DFT results

[HSE06] RbTlGa2I4 (#10): computed direct band gap = 2.56 eV, computed SOC-corrected band gap = 2.26 eV, computed minimum direct band gap with spin-orbit coupling = 2.29 eV
[HSE06] K2PaF6 (#136): computed direct band gap = 3.16 eV
[r²SCAN with HSE06 band edges] lithium aluminum nitride (Li3AlN2) (#206), Li vacancy, in the growth that favours it most (remark: further charges may be stable): E_form at the VBM (q = 0) = 2.03 eV, E_form at the VBM (q = -1) = 2.95 eV
[HSE06] chalcopyrite copper gallium ditelluride: computed direct band gap = 1.32 eV [lab value: band gap 1.18 eV (chalcopyrite)]
[r²SCAN] Ti3VC2 (#74): plasma energy = 2.94 eV, √⟨v_F²⟩ = 2.90 ×10⁵ m/s, ρλ = 17.4 ×10⁻¹⁶ Ω m², minimum plasma energy ħω_p = 2.82 eV, max. plasma freq. = 3.08 eV, resistivity–mean free path product along the best axis = 16.4 ×10⁻¹⁶ Ω m²
[rVV10] MnNiPdSe6 (#149) (remark: not the ground state): lowest optical-branch frequency at the BZ center (negative for an imaginary mode) = 83.60 1/cm
[r²SCAN+rVV10] hexagonal YSF(0001) covered by W(110) (Im-3m): minimum distance across the interface d_min = 2.13 Å, interface dipole Δ = 0.250 eV
[r²SCAN+rVV10] cubic Ti2C(100) covered by monoclinic ZrTe3(001): work of separation per unit area = 1.98 J/m2, minimum distance across the interface d_min = 2.67 Å, contact potential difference Φ(ZrTe3) − Φ(Ti2C) = 0.994 eV
[r²SCAN] GePS (#62): modulus of rigidity (G) = 19 GPa, Young modulus = 47 GPa
[r²SCAN] NbRuGa (#194): Bader volume averaged over Nb sites = 13.8 Å³, Bader volume averaged over Ru sites = 18.1 Å³, Bader volume averaged over Ga sites = 13.4 Å³
[PBEsol] Ga2AlB2Sb5 (#160): lowest optical-branch frequency at the BZ center (negative for an imaginary mode) = 35.26 1/cm
[r²SCAN] InSiO3(0001) slab (#162), terminated by In over 3 O: direction-averaged surface stress (tensile positive) = -0.3 N/m
[r²SCAN+rVV10] GeSb4S7 (#11): elastic modulus c11 = 44.9 GPa, elastic modulus c12 = 25.3 GPa, elastic modulus c13 = 13.5 GPa, elastic modulus c22 = 96.1 GPa, elastic modulus c23 = 15.2 GPa, elastic modulus c33 = 32.6 GPa
[r²SCAN] In2Al3PAs4 (#119), +1.2% shear strain between [001] and [100]: lowest optical-branch frequency at the BZ center (negative for an imaginary mode) = 50.76 1/cm, ε_∞ (isotropic average) = 9.269, directionally averaged long-wavelength refractive index = 3.045
[LDA] Ge2N2O (#36), -1% uniaxial strain along [010]: V/N = 13.2 A^3/atom [lab value: unstrained Ge2N2O (Cmc21): volume 13.68 Å³/atom (diffraction)]
[r²SCAN] Ti2MoC3 (#62): elastic modulus c11 = 550 GPa, elastic modulus c12 = 139 GPa, elastic modulus c13 = 157 GPa, elastic modulus c22 = 622 GPa, elastic modulus c23 = 133 GPa, elastic modulus c33 = 541 GPa
[HSE06] La1.3Bi0.7Sn2O7 (Fd-3m), random alloy (remark: The cell didn't keep the structure that is given, since the atoms of one kind of site moved 0.21 Å together, so its values are those of a distorted form): computed SOC-corrected band gap = 4.20 eV
[DD-RSH-CAM] Pb3ZrTi2O9 (#8), N atom occupying an O lattice site, site 4b at 0.2 0.25 -0.03: (2+/3+) thermodynamic transition level above the valence band edge = 0.51 eV, (2+/3+) thermodynamic transition level below the conduction band edge = 3.49 eV, (-/2+) thermodynamic transition level above the valence band edge = 1.35 eV, (-/2+) thermodynamic transition level below the conduction band edge = 2.65 eV
[r²SCAN] Sr2NiSi2 (C2/m): magnetic moment per atom = 0.00 μB/atom
[r²SCAN with HSE06 band edges] film of Pd3Sn on 4H-SiC(0001) (remark: this method failed its lab check): electron injection barrier = 1.51 eV, hole injection barrier = 1.62 eV
[LC-ωPBE] Ruddlesden–Popper Sr3Ti2O7 (I4/mmm), on the r2SCAN structure: computed bandgap energy = 8.74 eV [lab value: band gap 3.14 eV (powder, UV-visible diffuse reflectance)]
[r²SCAN] CrHf2S4 (#12): Bader volume averaged over Cr sites = 11.2 Å³, Bader volume averaged over Hf sites = 12.7 Å³, Bader volume averaged over S sites = 24.2 Å³
[r²SCAN+U shifted to the HSE06 gap] Co4InO8 (#8): α_direct at λ = 589 nm = 0.34 per μm, η_max of an ideal 0.5 μm thick solar cell (direct transitions only) = 17.2 %
[Boltzmann equation in r²SCAN] X1-lutetium monosilicate: off-diagonal fraction κ_OD/κ_L at room temperature (BTE, r2SCAN) = 10.42 %, ratio of largest to smallest principal lattice thermal conductivity at room temperature from the phonon Boltzmann equation at the r²SCAN level = 1.73, lattice thermal conductivity along the least conductive direction at room temperature (r2SCAN) = 2.70 W m⁻¹ K⁻¹, r2SCAN BTE mode-averaged phonon linewidth normalized by frequency at room temperature = 1.97 %, isotropic average of the lattice thermal conductivity tensor at room temperature (Boltzmann transport, r2SCAN meta-GGA) = 3.78 W m⁻¹ K⁻¹ [lab value: Lu2SiO5 (monoclinic C, C2/c): thermal conductivity 5.3 W/(m K) (single crystal)]
[r²SCAN] CrNi6Rh2 (C2/m): density of states at the Fermi level = 1.20 per eV per atom
[r²SCAN] FePd8Cu2 (#12): compression modulus = 180 GPa
[r²SCAN] Ti4TaC5 (#87): occupation n_3d per Ti atom = 2.7, occupation n_5d per Ta atom = 3.6, occupation n_2p per C atom = 3.4, centre of gravity of the occupied C 2p states with respect to the Fermi energy = -3.65 eV
[WC] CaCuF5 (C2/c), Na substituting for Ca, 1 in 4 (remark: not the ground state; doubtful: the moment doesn't fit the electron count, so bands are partly filled on this k-mesh): total spin magnetic moment of the cell = 3.263 μB, maximum local spin moment = 0.469 μB
[r²SCAN+rVV10 with HSE06 band edges] CdC4N2H4Cl2 (#12), Cd vacancy, in equilibrium with the phases into which the crystal would decompose (remark: further charges may be stable): formation energy for E_F in the middle of the band gap = 4.76 eV
[HSE06+SOC] orthorhombic lithium orthothiostannate, electron carriers: maximum S²σ/τ at room temperature = 16 ×10¹⁰ W/(m K² s), maximum S²σ/τ at 600 K = 27 ×10¹⁰ W/(m K² s), maximum S²σ/τ at 900 K = 33 ×10¹⁰ W/(m K² s)
[HSE06] Sc3Ag2In (#123): computed bandgap energy = 0.00 eV
[r²SCAN] BaWN3 (#1): electron effective mass at 8° from [1−10] = 0.83 m_0, electron effective mass at 23° from [110] = 1.1 m_0, effective mass of electrons at an angle of 9° to the crystallographic c axis = 2.6 m_0